Computed values

Q: What does PET-MAD-S 1.6 (machine-learned potential) give for Zr2WTi2C5 (R-3m) (R-3m site ordering, fraction of unlike pairs = 25%)?
A: The K0 is 240 GPa.

Q: What does DFT-r2SCAN give for β-Y(BH4)3?
A: The K0 is 32 GPa.

Q: What does DFT-r2SCAN give for In2S3 (I4_1/amd)?
A: The K0 is 57 GPa.
In the lab, it shows a bulk modulus of 57 GPa (powder, 300 K, synchrotron X-ray diffraction in a diamond anvil cell).

Task: estimate the DFT-r2SCAN result for Mg7Zr (Fm-3m).
Answer: K0 46 GPa

Q: What does DFT-r2SCAN give for Ca2CuGa2 (C2/m)?
A: The K0 is 52 GPa.

Task: estimate the DFT-r2SCAN result for Sc3CuAu2 (P4/mmm).
Answer: K0 109 GPa

Task: estimate the DFT-r2SCAN result for Rh4CuIn3 (P4/mmm).
Answer: K0 178 GPa

Q: What does DFT-r2SCAN give for Ba2AuO4 (I4/mmm)?
A: The K0 is 108 GPa.

Q: What does DFT-r2SCAN give for MgPdAgAl (F-43m)?
A: The K0 is 114 GPa.

Task: estimate the DFT-r2SCAN result for In2Ga3 (R-3m).
Answer: K0 49 GPa

Q: What does DFT-r2SCAN give for Ni7Pd5 (C2/m)?
A: The K0 is 185 GPa.

Task: estimate the DFT-r2SCAN result for CuZnAs2O7 (P21/c).
Answer: K0 110 GPa